Calculated properties

At the r2SCAN + spin-orbit coupling level, positive charge carriers (holes) in Rb2AgVS4 [Fddd] shows a Seebeck coefficient at 900 K (doping 1e+18 per cm³) of 769 μV/K, a Seebeck coefficient at 900 K (doping 1e+19 per cm³) of 572 μV/K, a Seebeck coefficient at 900 K (doping 1e+20 per cm³) of 375 μV/K and a Seebeck coefficient at 900 K (doping 1e+21 per cm³) of 184 μV/K.

At the DFT-r2SCAN level, olivine-type Li2ZnBr4 shows a highest phonon frequency of 310 cm-1, a highest longitudinal phonon frequency at gamma of 310 cm-1, a mean phonon frequency of 135 cm-1, a Debye temperature of the mean phonon frequency of 258 K, a widest phonon gap of 11 cm-1 and a zero point energy of 25.0 meV/atom.

At the DFT-r2SCAN level, YbNiIn4 [Cmcm] shows a shear modulus of 32.2 GPa, a Young's modulus of 83.3 GPa, a Poisson ratio of 0.29, a density of 8.73 g/cm³, a hydrostatic bulk modulus of 67.0 GPa and a universal anisotropy index of 0.65.

At the rMS-RPBEl level, Bi2MoO6 [I-42m] shows a calculated band gap of 3.0 eV. Experiment gives Bi2MoO6 (aurivillius, Pca21) a band gap of 2.7 eV.

According to DFT-r2SCAN, hexagonal LiZnSb [P6_3mc] (300 K) has a median free path (heat carriers) of 11 nm, a median speed (heat carriers) of 2.1 km/s and a median lifetime (heat carriers) of 4.6 ps.

At the DFT-r2SCAN level, MgPt2Sn2 [Pmmn] shows a unscreened plasma energy of free electrons of 5.40 eV, a least unscreened plasma energy over polarisations of 3.59 eV, a lowest plasmon of 15.15 eV, a plasmonic quality −ε1/ε2 at 633 nm of 0.44, a sunlight absorbed by an opaque piece of 37 % and a daylight through a 10 nm film of 28 %.

At the DFT-r2SCAN level, Zn2TaN3 [Cmc2_1] (temperature: 900, carriers: electrons, doping: 19) shows a longitudinal modulus, as AMSET was given it of 237 GPa.

At the PET-OMAD-S+D3(BJ) (machine-learned potential) level, BeO [P42/mnm] (-0.5% biaxial strain in the (001) plane) shows an energy relative to the unstrained cell of 0.426 meV/atom and a mean in-plane stress, positive in tension of -1.951 GPa.

At the DFT-r2SCAN level, BaSrRh2Sn2 [P4mm] shows a density of 6.67 g/cm³.

According to DFT-r2SCAN, AlF3 [P6322] has a bulk modulus of 104 GPa. In the lab, AlF3 (R-3c) shows a bulk modulus of 53.06 GPa (powder, 295 K, diamond-anvil X-ray diffraction).

At the DFT-r2SCAN level, Ba3Au2Sn2 [C2/m] shows a states at the Fermi level of 0.56 per eV per atom.

According to DFT-r2SCAN, the (10-14) surface of SrCu4As2 [R-3m] (ending in Cu over Cu and SrAs2) has a tensile surface stress averaged over directions of 0.5 N/m.